First-principles data

Br₂O₅Sb₄ (P2₁/c, #14) by r2SCAN => V/N 21 Å3/atom [experiment: volume 20.61 Å³/atom (293 K, diffraction)]
Ag₂Al₂La (I4/mmm, #139), at p = 3 GPa by r2SCAN => V/N 21 Å3/atom
CN₄O₂Rb (P1̄, #2) by HSE06 => V/N 17 Å3/atom
B₂InMn₂ (Cmmm, #65) by PET-OMat-S (machine-learned potential) => V/N 11 Å3/atom